DFT results

According to r2SCAN+rVV10, InHfS4Cl in Pmmn has a calculated E$_{g}$ of 1.48 eV.
According to HSEsol, Li$_{2}$ZnGeSe$_{4}$ in #7 has a calculated E$_{g}$ of 2.86 eV. In experiments on Li2ZnGeSe4 (Pc), the band gap is 2.5 eV (monoclinic, approximate value).
According to HSE06 hybrid DFT, CaAl2P2 in P63/mmc has a calculated E$_{g}$ of 0.84 eV.
According to r2SCAN+rVV10, NiH$_{3}$AsO$_{6}$ in #173 has a calculated E$_{g}$ of 1.87 eV.
According to LDA (VWN), C in #227 (at 9 GPa) has a calculated E$_{g}$ of 4.17 eV. When C (diamond, Fd-3m) at ambient pressure is measured, the band gap is 5.4 eV (298 K).
At the r2SCAN meta-GGA level, rutile RuO$_{2}$ (+0.5% uniaxial strain along [001]) shows a calculated E$_{g}$ of 0.00 eV. As measured, unstrained RuO2 (rutile, P42/mnm) has a band gap of 0 eV (metallic, no gap).
At the HSE06 hybrid DFT level, NaLi$_{3}$S$_{2}$ in #129 shows a calculated E$_{g}$ of 4.41 eV.
According to HSE06 hybrid DFT, Ba$_{2}$ZrSnO$_{6}$ in #123 has a calculated E$_{g}$ of 3.54 eV. When BaZr0.5Sn0.5O3 (alloy, Pm-3m) is measured, the band gap is 4.2 eV (UV-vis diffuse reflectance at room temperature).
At the r2SCAN meta-GGA level, Ca$_{3}$CrN$_{3}$ in #63 shows a calculated E$_{g}$ of 0.45 eV.
At the DFT-LDA level, Ba$_{2}$YInSe$_{5}$ in #36 shows a calculated E$_{g}$ of 1.07 eV. In experiments on it, the band gap is 2.31 eV (powder, diffuse reflectance).
At the HSE06 hybrid DFT level, ScSb$_{3}$F$_{12}$ in #8 shows a calculated E$_{g}$ of 6.20 eV.
According to r2SCAN+rVV10, IrSbAs in P21/c has a calculated E$_{g}$ of 0.99 eV. In the lab, IrSbAs (phase not stated) shows a band gap of 0.4 eV (ceramic, thermal gap, approximate, from data up to 800 K, resistivity vs temperature).
According to HSE06 hybrid DFT, K$_{4}$Hg$_{3}$O$_{4}$ in #123 has a calculated E$_{g}$ of 2.02 eV.
At the HSE06 hybrid DFT level, PH$_{4}$Cl in #129 shows a calculated E$_{g}$ of 5.81 eV.
At the DD-r2SCANH with spin-orbit coupling level, PbLuCuS$_{3}$ in #63 shows a calculated E$_{g}$ of 1.98 eV.
At the HSE06 hybrid DFT level, TlAuF$_{4}$ in #140 shows a calculated E$_{g}$ of 2.39 eV.
At the DFT (PBEsol) level, rutile GeO$_{2}$ in #136 (-2.4% biaxial strain in the (001) plane) shows a calculated E$_{g}$ of 1.83 eV. As measured, unstrained GeO2 (rutile, P42/mnm) has a band gap of 4.6 eV.
At the an optimally tuned hybrid with spin-orbit coupling level, Li$_{2}$SnS$_{3}$ in #44 shows a calculated E$_{g}$ of 3.50 eV. As measured, Li2SnS3 (monoclinic, C2/c) has a band gap of 2.38 eV.
According to DFT (PBEsol), rhombohedral Al$_{4}$C$_{3}$ in #166 has a calculated E$_{g}$ of 1.21 eV. Experiment gives Al4C3 (R-3m) a band gap of 2.0 eV (approximate value).
At the HSE06 hybrid DFT level, CsInMo$_{2}$O$_{8}$ in #147 shows a calculated E$_{g}$ of 5.60 eV.
According to DFT (PBEsol), BeZnS$_{2}$ in #156 has a calculated E$_{g}$ of 2.96 eV.
At the HSE06 hybrid DFT level, RbMg$_{4}$Sb$_{3}$ in #123 shows a calculated E$_{g}$ of 1.35 eV.
According to DFT (PBEsol), AlBP$_{2}$ in #115 (+2% uniaxial strain along [100], other dimensions held) has a calculated E$_{g}$ of 0.45 eV.
According to HSE06 hybrid DFT, a sheet of Hg2ClBr3 has a calculated E$_{g}$ of 3.97 eV.
According to DFT-LDA, Ge$_{3}$N$_{4}$ in #220 (at 6 GPa) has a calculated E$_{g}$ of 2.29 eV.
According to DFT (PBEsol), Ba$_{2}$NH in #166 (-0.5% biaxial strain in the (0001) plane) has a calculated E$_{g}$ of 0.92 eV.
At the WC level, Cs$_{2}$YAsSe in #187 (+2.4% uniaxial strain along [11-20]) shows a calculated E$_{g}$ of 0.00 eV.
According to PBE0, alpha-MgH$_{2}$ (+1% uniaxial strain along [110]) has a calculated E$_{g}$ of 5.55 eV.
According to r2SCAN meta-GGA, NaLuO$_{2}$ in #166 has a calculated E$_{g}$ of 4.42 eV.
At the r2SCAN meta-GGA level, Li$_{2}$CaSiO$_{4}$ in #121 shows a calculated E$_{g}$ of 6.21 eV.
At the HSE06 hybrid DFT level, Ca$_{2}$Zn$_{2}$P$_{2}$Te in #194 shows a calculated E$_{g}$ of 1.37 eV.
At the HSE06 hybrid DFT level, a two-dimensional (2D) nanosheet of GeBrI shows a calculated E$_{g}$ of 3.11 eV.